{"formula": "Cr1 Li2 O3", "sg": "Cmc21", "xc": "r2SCAN+U", "cell volume per atom [Å3/atom]": 10.6}
{"formula": "Pt1 Sn1 Tb1", "sg": "P-62m", "xc": "r²SCAN", "cell volume per atom [Å3/atom]": 21.7}
{"formula": "Li1 Te2 V1", "sg": "P63/mmc", "xc": "MS-B86bl", "cell volume per atom [Å3/atom]": 21.5}
{"formula": "Ca4 Sn1 Tl3", "sg": "P4/mmm", "xc": "r²SCAN", "cell volume per atom [Å3/atom]": 28.6}
{"formula": "Ca1 La3 N4", "sg": "Pm-3m", "xc": "r²SCAN", "cell volume per atom [Å3/atom]": 17.7}
{"formula": "Au1 Co4 Ti1", "sg": "F-43m", "xc": "r²SCAN", "cell volume per atom [Å3/atom]": 12.7}
{"formula": "Bi4 Ge1 Hg2 Si1", "sg": "I-4", "xc": "r2SCAN+rVV10+SOC", "cell volume per atom [Å3/atom]": 34.1}
{"formula": "K1 Se4 Te1 Tl1", "sg": "Cm", "xc": "r2SCAN+rVV10", "cell volume per atom [Å3/atom]": 29.4}
{"formula": "PdIrTe4", "sg": "P2/m", "xc": "r2SCAN+rVV10", "cell volume per atom [Å3/atom]": 24.6}
{"formula": "Co2 Fe1 Ga2 Ir2 Zn1", "sg": "Fmm2", "xc": "PBEsol", "cell volume per atom [Å3/atom]": 12.4}
{"formula": "V3.75Fe1.25SiB2", "sg": "I4/mcm", "case": "random solid solution", "xc": "r²SCAN", "cell volume per atom [Å3/atom]": 10.8}
{"formula": "Ir6 Ti1 V1", "sg": "P-6m2", "case": "under 20 GPa", "xc": "SevenNet-0 (machine-learned potential)", "cell volume per atom [Å3/atom]": 13.5}
{"formula": "gamma-TaNO", "case": "-2.4% biaxial strain parallel to (100)", "xc": "r²SCAN", "cell volume per atom [Å3/atom]": 13.1, "measured": "unstrained TaNO (C2/m): volume 13.51 Å³/atom (diffraction)"}
{"formula": "Np1 O5 Rb5", "sg": "C2/m", "xc": "r2SCAN+rVV10", "cell volume per atom [Å3/atom]": 27.0}
{"formula": "Ca2 La3 Pd4", "sg": "P21/c", "xc": "r²SCAN", "cell volume per atom [Å3/atom]": 26.4}
{"formula": "O4 Sn1 Sr2", "sg": "Cmce", "case": "under 5 GPa", "xc": "r2SCANh+SOC", "cell volume per atom [Å3/atom]": 14.2}